Computed values

CaLi$_{2}$SiTe$_{4}$ (space group I-42m)
functional: hybrid DFT (HSE06)
calculated band gap: 1.12 eV

F$_{6}$HgMg$_{2}$ (space group P-31m)
functional: DFT (r2SCAN)
calculated band gap: 3.60 eV

AgCl$_{4}$Cu$_{2}$Na (space group I-42m)
functional: hybrid DFT (HSE06)
calculated band gap: 2.61 eV

GaLa$_{2}$O$_{6}$Sc (space group C2/m), lattice parameters set to La$_{2}$ScAlO$_{6}$ values
functional: GW (G0W0 from r2SCAN)
calculated band gap: 5.69 eV

La$_{2}$Si$_{2}$Te (space group R-3m), lattice parameters set to La$_{2}$Ge$_{2}$Te values
functional: DFT (PBEsol)
calculated band gap: 0.00 eV

AgInSe0.5S1.5 (space group I-42d), random alloy
functional: hybrid DFT (HSE06)
calculated band gap: 1.33 eV

Ag$_{2}$AuCdSc$_{4}$ (space group R-3m), [0001] axis strained uniaxially by +2%
functional: hybrid DFT (HSE06)
calculated band gap: 0.00 eV

CrMo$_{7}$Te$_{16}$ (space group P-6m2)
functional: r2SCAN+rVV10
calculated band gap: 0.53 eV

Mg4ZnO5 (space group Immm), at 6 GPa
functional: hybrid DFT (HSE06)
calculated band gap: 5.42 eV

Ag$_{2}$GeHgSeTe$_{3}$ (space group Cm)
functional: hybrid DFT (HSE06)
calculated band gap: 0.34 eV

BBr$_{12}$Y$_{7}$ (space group R-3)
functional: hybrid DFT (HSE06)
calculated band gap: 0.00 eV

F$_{5}$ScSn (space group C2/c)
functional: hybrid DFT (HSE06)
calculated band gap: 4.81 eV

MgSc$_{2}$Si$_{2}$ (space group P4/mbm), lattice parameters set to Sc$_{2}$AlSi$_{2}$ values
functional: HSEsol
calculated band gap: 0.00 eV

Cd$_{2}$Rh (space group P4/mmm)
functional: HSE03
calculated band gap: 0.00 eV

HgMg$_{24}$O$_{32}$Zn$_{7}$ (space group P-42m)
functional: hybrid DFT (HSE06)
calculated band gap: 2.74 eV

ordered BeZn$_{1.5}$Cd$_{0.5}$SeTe$_{2}$ (space group C2), [100] axis strained uniaxially by +2%
functional: hybrid DFT (HSE06)
calculated band gap: 2.15 eV

Cr$_{2}$Ru$_{5}$V (space group Fmm2)
functional: DFT (r2SCAN)
calculated band gap: 0.00 eV

Sc4O4TeS2 (space group Amm2)
functional: DFT (r2SCAN)
calculated band gap: 0.75 eV

Cs$_{2}$PaS$_{3}$ (space group C2/m)
functional: hybrid DFT (HSE06)
calculated band gap: 2.41 eV

ScHf(CN2)2N (space group P-1)
functional: HSE06+D3
calculated band gap: 3.72 eV

Mg$_{2}$O$_{3}$Zn (space group C2/m)
functional: vdW-DF-cx
calculated band gap: 3.20 eV

AuCaIn$_{4}$IrSr (space group P1), biaxially strained by +1% in the (001) plane
functional: HSE12
calculated band gap: 0.00 eV

B20 CrGe (space group P213), +0.75% uniaxial strain along [111]
functional: N12
calculated band gap: 0.00 eV

HfSSe (space group P3m1), +1% biaxial strain in the (0001) plane
functional: SOGGA11
calculated band gap: 0.71 eV

LuPrSe$_{3}$ (space group Cmcm), after r2SCAN+rVV10 structural relaxation
functional: an optimally tuned hybrid
remark: 4f levels left out
calculated band gap: 1.43 eV
expt.: optical gap = 1.56 eV (at an unstated temperature, by diffuse reflectance)

Co$_{6}$Ga$_{4}$LiZn (space group I4/mmm), +1% (100) biaxial strain, out-of-plane dimension fixed
functional: DFT (PBEsol)
calculated band gap: 0.00 eV

GeIr2Se5 (space group P2/m)
functional: hybrid DFT (HSE06)
calculated band gap: 1.30 eV

Ga4PAs2Sb (space group I-4)
functional: LC-ωPBE
calculated band gap: 5.66 eV

BiCoO$_{6}$Ru (space group P312)
functional: r2SCAN+U
calculated band gap: 0.00 eV

AgCuSe (space group Cm)
functional: hybrid DFT (HSE06)
calculated band gap: 1.08 eV

CuCmOS (space group P4/nmm)
functional: hybrid DFT (HSE06)
calculated band gap: 2.57 eV

BiAuSe (space group Pca21)
functional: hybrid DFT (HSE06)
calculated band gap: 0.44 eV